DFT results

[LDA] tin cadmium selenide (SnCd₄Se₅) in No. 82: mean atomic volume = 29.4 A^3/atom
[r²SCAN] calcium ruthenium oxide (Ca₂Ru₂O₇) in No. 46: mean atomic volume = 12.1 A^3/atom
[PBEsol] BaCrO₆SnSr in No. 216, +3% equibiaxial strain in (001): mean atomic volume = 13.0 A^3/atom
[r²SCAN] CInOY in No. 166: mean atomic volume = 15.7 A^3/atom
[r²SCAN] scandium nickel rhodium boride (Sc₂NiRh₅B₂) in No. 127: mean atomic volume = 12.9 A^3/atom
[rev-vdW-DF2] TaIr in Cmcm: mean atomic volume = 16.4 A^3/atom [measured: TaIr (Pmma): volume 15.47 Å³/atom (diffraction)]
[vdW-DF-cx] intermetallic Mg₂Y₃In in No. 164: mean atomic volume = 26.3 A^3/atom
[PBEsol] intermetallic Ti₂Co in No. 140: mean atomic volume = 14.3 A^3/atom [measured: Ti2Co (Fd-3m): volume 12.70 Å³/atom (diffraction)]
[optPBE-vdW] 3R-molybdenum disulfide in No. 160, P = 2 GPa: mean atomic volume = 17.9 A^3/atom [measured: MoS2 (R3m) at ambient pressure: volume 17.73 Å³/atom (diffraction)]
[r²SCAN] zinc palladium fluoride (ZnPdF₆) in No. 148: mean atomic volume = 12.1 A^3/atom [measured: volume 12.10 Å³/atom (diffraction)]
[r²SCAN+U] CrO₅Sb in No. 15: mean atomic volume = 13.8 A^3/atom
[PBEsol] tetragonal rutile vanadium dioxide, -0.75% equibiaxial strain in (110): mean atomic volume = 9.5 A^3/atom [measured: unstrained VO2 (P42/mnm): volume 9.77 Å³/atom (diffraction)]